Simulation summary

Q: What does r2SCAN give for trigonal CHfN$_{2}$Ta$_{2}$ in P3m1?
A: The density of states within about 0.2 eV of the Fermi energy is 0.361 states/eV per atom.

Task: estimate the PBEsol result for L12 Pt$_{3}$Sc in Pm$\bar{3}$m (+4.5% uniaxial strain along [001], other dimensions held).
Answer: density of states within about 0.2 eV of the Fermi energy 0.713 states/eV per atom, average Fermi velocity 3.718 10⁵ m/s, Drude plasma energy ħω_p averaged over directions 4.636 eV, in-plane Drude plasma frequency 4.669 eV, Drude plasma frequency for light polarized along c 4.568 eV and ρ$_{0λ}$ averaged over transport directions 10.47 10⁻¹⁶ Ω m²

Q: What does PBEsol give for tetragonal ordered Hf$_{0.5}$Zr$_{0.5}$MoN$_{2}$ in P4/mmm (on the lattice of HfZrTi2N4)?
A: The density of states within about 0.2 eV of the Fermi energy is 0.631 states/eV per atom.

Q: What does r2SCAN give for orthorhombic Co$_{2}$MoTa$_{3}$(110) surface in Fmm2 (8.5 Å film)?
A: The density of states within about 0.2 eV of the Fermi energy is 0.989 states/eV per atom.

Task: estimate the AM05 result for hexagonal close-packed titanium.
Answer: density of states within about 0.2 eV of the Fermi energy 1.057 states/eV per atom and average Fermi velocity 2.626 10⁵ m/s

Task: estimate the PBE result for kotulskite (palladium monotelluride).
Answer: density of states within about 0.2 eV of the Fermi energy 0.513 states/eV per atom and average Fermi velocity 5.760 10⁵ m/s

Experimentally, RuO2 (P42/mnm) at ambient pressure has a plasma energy of 5.22 eV (Drude term of Drude-Lorentz fit, bulk) and a plasma energy of 3.16 eV (in the basal plane, reflectivity).
Q: What does PBEsol give for RuO2 in P42/mnm (at 6 GPa)?
A: The density of states within about 0.2 eV of the Fermi energy is 0.540 states/eV per atom, the Drude plasma energy ħω_p averaged over directions is 3.710 eV, the in-plane Drude plasma frequency is 3.714 eV, the Drude plasma frequency for light polarized along c is 3.702 eV, the ρ$_{0λ}$ averaged over transport directions is 11.56 10⁻¹⁶ Ω m² and the bulk resistivity × MFP, basal plane is 11.79 10⁻¹⁶ Ω m².

Task: estimate the PW91 result for rhombohedral BCNbV in R3m (on the lattice of VNbCN).
Answer: density of states within about 0.2 eV of the Fermi energy 0.436 states/eV per atom and average Fermi velocity 3.943 10⁵ m/s